{"compound": "Ba1 Pb1 Zn1", "space_group": "P63/mmc", "method": "DFT-r2SCAN", "volume per atom [Å³ per atom]": 33.0, "observed": "volume 32.34 Å³/atom (diffraction)"}
{"compound": "Ag1 Cu2 La8", "space_group": "C2/m", "method": "DFT-PBEsol", "volume per atom [Å³ per atom]": 28.7}
{"compound": "O1 V2", "space_group": "P-3m1", "method": "DFT-r2SCAN", "volume per atom [Å³ per atom]": 10.4}
{"compound": "ordered Hf2CuAs0.5P0.5", "space_group": "Pm", "method": "DFT-r2SCAN", "volume per atom [Å³ per atom]": 16.9}
{"compound": "As2 Au1 K5", "space_group": "R-3m", "method": "DFT-HSE06", "volume per atom [Å³ per atom]": 32.3, "observed": "As2 Au1 K5 (P63/mmc): volume 34.15 Å³/atom (diffraction)"}
{"compound": "Hf5Co3", "space_group": "P4/mmm", "method": "DFT-r2SCAN", "volume per atom [Å³ per atom]": 17.4}
{"compound": "Ag2 Cd1 S2 Se2 Si1", "space_group": "Fmm2", "method": "PET-OMat-S (machine-learned potential)", "volume per atom [Å³ per atom]": 24.6}
{"compound": "Hf2 Mo1 Pb1", "space_group": "P4/mmm", "method": "DFT-PBEsol", "volume per atom [Å³ per atom]": 20.0}
{"compound": "Li2La2Pr4Ga", "space_group": "I4/mmm", "method": "DFT-r2SCAN", "volume per atom [Å³ per atom]": 31.6}
{"compound": "RuNi2Al3", "space_group": "P-3m1", "system": "+1.5% biaxial strain in the (11-20) plane", "method": "DFT-HSE06", "volume per atom [Å³ per atom]": 12.5}
{"compound": "Ni3PdZn4As4", "space_group": "P-43m", "method": "MACE-MPA-0 (machine-learned potential)", "volume per atom [Å³ per atom]": 16.1}
{"compound": "Au2 Cd1 Se1 Sn1 Te3", "space_group": "Cm", "method": "vdW-DF3-opt2", "remark": "doubtful: the cells may differ in a second way, such as a distortion that only some of them made, so their differences needn't come from the stated change", "volume per atom [Å³ per atom]": 31.7}
{"compound": "Al3 Hf1 Ni1 Rh2 Ti2", "space_group": "Amm2", "method": "DFT-r2SCAN", "volume per atom [Å³ per atom]": 15.2}
{"compound": "cubic Hf3N4", "method": "HISS", "volume per atom [Å³ per atom]": 10.7, "observed": "volume 10.75 Å³/atom (diffraction)"}
{"compound": "Se4 Te2 W3", "space_group": "P3m1", "method": "r²SCAN+rVV10", "volume per atom [Å³ per atom]": 22.4}
{"compound": "Sr2LaCu2GaO7", "space_group": "Ima2", "method": "DFT-r2SCAN", "volume per atom [Å³ per atom]": 13.5}
{"compound": "Ba5SrZrO8", "space_group": "Immm", "method": "r²SCAN+D3(BJ)", "volume per atom [Å³ per atom]": 20.1}
{"compound": "B6 Ba2 H4 O13", "space_group": "P21", "method": "DFT-r2SCAN", "volume per atom [Å³ per atom]": 9.9, "observed": "volume 9.86 Å³/atom (296 K, diffraction)"}
{"compound": "Fe1 Mg1 Sc2", "space_group": "P4/mmm", "system": "-1% biaxial strain parallel to (001)", "method": "DFT-PBEsol", "volume per atom [Å³ per atom]": 18.7}
{"compound": "In1 N1 Ti3", "space_group": "Pm-3m", "method": "PBEsol+U", "volume per atom [Å³ per atom]": 14.6}
{"compound": "C4 Ti1 V3", "space_group": "I4/mmm", "method": "DFT-r2SCAN", "volume per atom [Å³ per atom]": 9.2}
{"compound": "Ba1 F8 Xe1", "space_group": "P422", "method": "r²SCAN+rVV10", "volume per atom [Å³ per atom]": 14.5}
{"compound": "Ca2 O7 Sb1 Ta1", "space_group": "C2/m", "method": "DFT-r2SCAN", "volume per atom [Å³ per atom]": 12.8}
{"compound": "Al1 S3 Si1", "space_group": "C2/m", "method": "r²SCAN+rVV10", "volume per atom [Å³ per atom]": 19.2}